Calculations on Dy4MgBi5 intermetallic (R-3m, No. 166) with r²SCAN (remark: 4f moments left out) yield a total magnetic moment per atom of 0.00 μB/atom.

Calculations on W (Im-3m) (+1% biaxial strain in the (111) plane) with EAM (force field) yield an average volume per atom of 15.7 Å3/atom. Experimentally, unstrained W (Im-3m) has a volume of 15.85 Å³/atom (298 K, diffraction).

Calculations on ordered Hf0.25Zr0.75O2 (P-42m, No. 111) with r²SCAN yield a computed widest DOS gap near the Fermi level E_F of 4.723 eV and a computed energy separation between the highest filled and lowest empty states of 4.723 eV.

Calculations on ordered Ga0.5Al0.5Sb (Ima2, No. 46) with optB88-vdW (remark: doubtful: it includes the strain energy of another functional's geometry) yield a formation energy per atom of -0.21 eV atom⁻¹.

Calculations on the sodium thallium fluoride NaTlF4 (I41/amd, No. 141) with r2SCAN, with polar phonons by Feynman's polaron yield a phonon-renormalised electron mass (Fröhlich polaron) of 0.914 m_0.

Calculations on MgCu2 intermetallic (P6/mmm, No. 191) (on the lattice of LaCu2) with r²SCAN yield a computed E_gap of 0.00 eV. Measurements on unstrained MgCu2 (Fd-3m) find a band gap of 0 eV (metallic, no gap).

With r²SCAN, we obtain for cubic ReO3 (-2.25% uniaxial strain along [110]) a lowest optical phonon frequency at Γ (imaginary shown as negative) of 355.5 cm-1.

With r2SCAN+rVV10, we obtain for TlAgSe (P-62m) a formation energy per atom of -0.23 eV atom⁻¹. Measurements on TlAgSe (Pnma) find a formation enthalpy of -74.3 kJ/mol (298 K, EMF).

Calculations on Co2H (P-3m1) with r²SCAN yield a D_calc of 8.51 g cm⁻³, a cohesive energy per atom of 3.87 eV atom⁻¹ and a density of states at the Fermi energy of 0.55 per eV per atom.

Calculations on Bi2GeTe4 (R-3m, No. 166) with r2SCAN+rVV10 yield a min. optical phonon freq. (Γ point) of 30 cm-1, a top of the phonon spectrum at Γ with the LO–TO correction applied of 155 cm-1 and an average frequency of the IR-active modes of 31 cm-1.

Calculations on the lutetium osmium iodide Lu2OsI2 (R-3m, No. 166) with vdW-DF3-opt2 yield a D_calc of 9.04 g cm⁻³ and a density of states at the Fermi energy of 0.38 per eV per atom.

With vdW-DF-C09, we obtain for the calcium lead selenide Ca3PbSe4 (Pm-3m, No. 221) a computed E_gap of 1.19 eV.

With r2SCAN+rVV10, we obtain for Sn2B2O3Te2 (P3) a D_calc of 4.68 g cm⁻³, a formation energy with respect to competing phases of 92 meV per atom and a cohesive energy per atom of 5.15 eV atom⁻¹.

Calculations on LiCo4Se4 (Pmm2) (double counting: fixed, kelvin: 600) with PBEsol+DMFT at 600 K with a fixed double counting, paramagnetic yield a charge gap of the paramagnetic DMFT solution of 0.0 eV, a correlation-induced mass enhancement calculated with DMFT of 2.1, a Sommerfeld constant per formula unit calculated within DMFT of 81.7 mJ/(mol K²), a maximum single-axis long-lived local moment of the paramagnetic phase from DMFT of 0.9 μB and a largest instantaneous local magnetic moment along one axis from DMFT of 1.71 μB.

Calculations on Fe3Al2B3O12 (Ia-3d) with r2SCAN+U yield a D_calc of 4.58 g cm⁻³ and a formation energy with respect to competing phases of 97 meV per atom.

With r²SCAN, we obtain for Li3NO4 (Pmn21, No. 31) a D_calc of 2.37 g cm⁻³, a formation energy with respect to competing phases of 52 meV per atom and a cohesive energy per atom of 3.94 eV atom⁻¹.